Simulation summary

| Formula | Symmetry | System | experimental value | Functional | Remark | Atomic volume [A^3/atom] |
|---|---|---|---|---|---|---|
| Cu3Sn3S8 | R-3m | - | - | r²SCAN | - | 19.8 |
| Pb3SeTe2 | Cmmm | P = 6 GPa | - | GFN1-xTB (tight binding) | - | 23.4 |
| Lu2Pt | Pnma | - | - | PET-MAD-S 1.6 (machine-learned potential) | - | 22.6 |
| FeBe3 | P4/mmm | - | - | r2SCAN-L | not the ground state; doubtful: it relaxed to a cell whose proportions differ from the given one's by over 8% | 8.5 |
| Li3VO4 | Pnma | - | Li3VO4 (Pmn21): volume 10.65 Å³/atom (diffraction) | r²SCAN | - | 10.7 |
| MoSbF6 | R-3 | - | - | PBEsol | - | 16.2 |
| dimanganese boride (Mn2B) | I4/mcm | (100) plane strained biaxially by +1% | unstrained Mn2B (I4/mcm): volume 9.29 Å³/atom (diffraction) | HSE06 | - | 8.4 |
| BaSr2Au2 | P4/mbm | - | - | r²SCAN | - | 33.6 |
| Sr6YRh(BO3)6 | R-3 | - | - | HSE06 | - | 12.4 |
| BaCrF6 | R-3m | (0001) plane strained biaxially by +1% | unstrained BaCrF6 (R-3m): volume 13.83 Å³/atom (diffraction) | r²SCAN | - | 14.1 |
| SrPtBi2 | Cmmm | - | - | r2SCAN+rVV10 | - | 29.2 |
| Pt4Cu3 | R3 | -1% axial strain in the [1-100] direction | - | r²SCAN | - | 13.8 |
| germanium carbide (GeC) | Iba2 | - | - | r2SCAN+rVV10+SOC | - | 11.5 |
| DGG garnet | - | - | volume 11.65 Å³/atom (300 K, diffraction) | PBE0 | - | 11.6 |
| Ti2Te3 | P-31c | - | - | r2SCAN+rVV10 | - | 25.1 |
| Cu3Ni | R-3m | - | - | HSE12s | - | 11.7 |
| LaPt | Cmcm | - | - | r²SCAN | - | 25.3 |
| rock-salt calcium selenide | - | - | - | HSEsol | - | 25.4 |
| CuZr4Sn3Te4 | P-42m | - | - | PBEsol | - | 22.6 |
| Ti6Pd5Sn | Cmmm | - | - | r²SCAN | - | 16.1 |
| AgAl3Sb2Te2 | P-4m2 | - | - | r2SCAN+rVV10 | - | 29.8 |
| AcMg4In2 | R-3m | - | - | r²SCAN | - | 26.4 |
| Pt2Al3 | P-3m1 | - | - | rMS-RPBEl | - | 16.1 |
| CsLuSe2 | P-3m1 | - | - | vdW-DF2 | - | 34.1 |